{"compound": "hexagonal RbCoCl3", "space_group": "P6_3/mmc", "method": "HSE", "magnitude of the largest Co magnetic moment within atomic spheres [μ_B]": 2.67, "experiment": "ordered moment 3.19 μB (for Co, give or take 0.14, the moment's component along c, at 1.5 K, by neutron diffraction, on a powder)"}
{"compound": "monoclinic CoFe2Se4", "space_group": "C2/m", "method": "r²SCAN", "number of electrons in occupied 3d states per Co atom": 7.7, "barycentre of the filled part of the Co 3d band referenced to the Fermi energy [eV]": -2.00, "number of electrons in occupied 3d states per Fe atom": 6.5, "barycentre of the filled part of the Fe 3d band referenced to the Fermi energy [eV]": -3.45, "number of electrons in occupied 4p states per Se atom": 4.5, "barycentre of the filled part of the Se 4p band referenced to the Fermi energy [eV]": -3.65}
{"compound": "orthorhombic Ba2CrF6", "space_group": "Cmce", "method": "r2SCAN + spin-orbit coupling", "magnetic anisotropy energy density [MJ/m³]": 0.26, "magnetocrystalline energy [meV per magnetic atom]": 0.23, "μ₀H_K [T]": 2.0, "κ (magnetic hardness)": 1.74, "BH_max limit [kJ/m³]": 22, "spin-only magnetisation [T]": 0.33}
{"compound": "cubic Th3Ni3Sn4", "space_group": "I-43d", "method": "r²SCAN", "mass density [g/cm3]": 9.92, "formation energy ΔEcp relative to the most competing phases [meV per atom]": 21, "crystal binding energy relative to isolated atoms [eV/atom]": 5.09, "N(EF) [per eV per atom]": 1.06}
{"compound": "Ti6Fe5Cu", "space_group": "Immm", "method": "r²SCAN", "DOS at the Fermi level [per eV per atom]": 0.75}
{"compound": "Ti2TaO2N", "space_group": "C2/m", "method": "r²SCAN", "cell volume per atom [Å3/atom]": 11.2}
{"compound": "monoclinic C15H22N2", "space_group": "P2_1", "method": "r2SCAN+rVV10 shifted to the HSE06 gap", "c-axis refractive index at 589 nm": 1.69, "index of refraction for 589 nm light polarized perpendicular to the bc-plane": 1.73, "nb(589 nm)": 1.73}
{"compound": "orthorhombic HfTi2Cr", "space_group": "Immm", "method": "GGA-PBEsol", "cell volume per atom [Å3/atom]": 16.3}